DFT results

With r²SCAN, we obtain for IrPdZr$_{4}$ in #65 a shear modulus of 56.5 GPa, a Young's modulus of 150 GPa, a Poisson ratio of 0.33, a density of 9.36 g/cm³, a hydrostatic bulk modulus of 143 GPa and a universal anisotropy index of 0.23.

Calculations on Al$_{5}$LiS$_{8}$ in #216 with r²SCAN yield a shear modulus of 43 GPa and a Young's modulus of 110 GPa.

With r²SCAN, we obtain for AsCu$_{4}$P$_{2}$Sr in #123 a shear modulus of 45.0 GPa, a Young's modulus of 117 GPa, a Poisson ratio of 0.30, a density of 6.22 g/cm³, a hydrostatic bulk modulus of 98.5 GPa and a universal anisotropy index of 0.58.

With r²SCAN+U, we obtain for ClMnO$_{3}$Sr$_{2}$ in #129 a shear modulus of 44.3 GPa, a Young's modulus of 109 GPa, a Poisson ratio of 0.23, a density of 4.72 g/cm³, a hydrostatic bulk modulus of 60.5 GPa and a universal anisotropy index of 1.1.

Calculations on Al$_{3}$YZn in #107 with r²SCAN yield a shear modulus of 47.5 GPa, a Young's modulus of 120 GPa, a Poisson ratio of 0.26, a density of 4.16 g/cm³, a hydrostatic bulk modulus of 83.9 GPa and a universal anisotropy index of 0.15.

Calculations on NiV2O5 in Cmcm with r²SCAN+U yield a shear modulus of 43 GPa and a Young's modulus of 114 GPa.

With r²SCAN, we obtain for AgCrSe2 in R-3m a shear modulus of 15.7 GPa, a Young's modulus of 43.4 GPa, a Poisson ratio of 0.38, a density of 5.78 g/cm³, a hydrostatic bulk modulus of 56.9 GPa and a universal anisotropy index of 18. When AgCrSe2 (R3m) is measured, the bulk modulus is 57.8 GPa (roughly, at room temperature, from ultrasonic speeds of sound).